formula; symmetry; system; expt.; method; remark; result
VNb5N6; R32; -; -; DFT-PBEsol; -; average volume per atom 10.3 A^3/atom
Sc-Pt-Al compound Sc₃Pt₁₂Al; P4/mmm, tetragonal; -; -; DFT-r2SCAN; -; "principal EFG component Vzz at the Al site -0.20 ×10²¹ V/m²; Al-site field-gradient asymmetry parameter 0.00; Al quadrupolar coupling constant CQ (absolute value) 0.711 MHz; highest Al NQR frequency 0.213 MHz"
lithium zinc indium sulfide LiZn₂InS₄; I4̄2m, tetragonal; -; -; DFT-r2SCAN; -; "mean Li Bader volume 3.5 Å³; mean Zn Bader volume 13.4 Å³; mean In Bader volume 18.7 Å³; mean S Bader volume 29.7 Å³"
tungsten trioxide; P3̄c1, trigonal; -; WO3 (P21/c): volume 13.24 Å³/atom (diffraction); DFT-HSE06; -; average volume per atom 14.2 A^3/atom
cubic Mn₇CaO₁₂; -; -; -; r²SCAN+U; -; "average phonon frequency of the Ca atoms 164 cm^-1; average phonon frequency of the Mn atoms 277 cm^-1; average phonon frequency of the O atoms 395 cm^-1"
C₁₂H₆N₄; P2₁/c, monoclinic; -; -; r²SCAN+rVV10; -; "mean C Bader volume 9.8 Å³; mean H Bader volume 6.2 Å³; mean N Bader volume 18.7 Å³"
(1 0 0) rocksalt thorium monocarbide surface; -; -; -; DFT-r2SCAN; on (100), next to C and Th, at a higher saddle than the lowest, with the bond at 1.19 Å; ETS(N₂ dissociation, r²SCAN) 0.54 eV
Au-Zn compound AuZn₅; P2₁/m, monoclinic; -0.75% biaxial strain in the (010) plane; -; DFT (LDA); -; density of states within about 0.4 eV of the Fermi energy 0.256 states/eV per atom